DFT results

Formula & Symmetry & Case & experimental value & Functional & Remark & Result \\
\hline
InLiP$_2$Se$_6$ & No. 163 & start: r²SCAN & - & G0W0 from r²SCAN & - & minimum direct G0W0 band gap (r2SCAN starting point) 2.50 eV; energy of the minimum direct gap above E$_g$ in r²SCAN-based G₀W₀ 0.27 eV \\
FeKO$_2$ & No. 122 & - & FeKO2 (Pbca): ordered moment = 3.91 μB (for Fe, neutron powder diffraction) & HSE06 & - & maximum local magnetic moment 3.72 μ_B; volume magnetization μ$_{0M}$ 0.00 T; ferromagnetic stabilization energy relative to the lowest competing magnetic order -305 meV per magnetic atom \\
tetragonal TiPbO$_3$ & - & - & - & r²SCAN & doubtful & CBM effective mass 0.92 m0 \\
MgCdS2 & P3m1 & - & - & PBEsol & - & lowest ω$_{opt}$(Γ) (< 0 if imaginary) 59.42 1/cm; direction-averaged lattice contribution to the thermal conductivity at 300 K 12.18 W/(m K); κ$_L$ perpendicular to c at 300 K 13.35 W/(m K); lattice thermal conductivity parallel to c (300 K) 9.833 W/(m K); average κ$_L$ at 300 K (isotopically pure) 12.58 W/(m K) \\
UZnNa$_4$O$_6$ & No. 151 & - & - & r²SCAN & - & cell volume per atom 12.2 Å³/atom \\
(100) La$_4$N$_2$S$_3$ surface & No. 58 & 13.6 Å film & - & r²SCAN+D3(BJ) & - & surface ionization potential (IP) 3.02 eV \\
B3 BeTe & - & - & - & PBEsol & - & cell volume per atom 22.1 Å³/atom \\
Ga$_2$Na & No. 74 & - & - & r²SCAN & - & ΔE$_f$ -0.20 eV per atom \\
BiLiO$_2$ & No. 72 & - & - & r²SCAN & - & calculated density 7.17 g/cm^3; formation energy with respect to competing phases 6 meV per atom; cohesion energy 3.98 eV per atom \\
AlNiCuTa & No. 99 & - & - & SevenNet-0 (machine-learned potential) & doubtful: it relaxed to a cell whose proportions differ from the given one's by over 8% & shear modulus (VRH average) 41.66 GPa; E$_{VRH}$ 113.5 GPa; C$_{11}$ 162.4 GPa; C$_{12}$ 131.6 GPa; C$_{13}$ 118.8 GPa; C$_{33}$ 176.7 GPa \\
rorisite (CaFCl) & - & +3% biaxial strain in the (001) plane, other dimensions held & - & optB88-vdW & - & CBM effective mass 0.91 m0 \\
Ba$_3$B$_2$Se$_6$ & No. 167 & - & - & DD-r²SCANH with spin-orbit coupling & - & E$_g$^dir − E$_g$ (DD-r2SCANH) 0.07 eV \\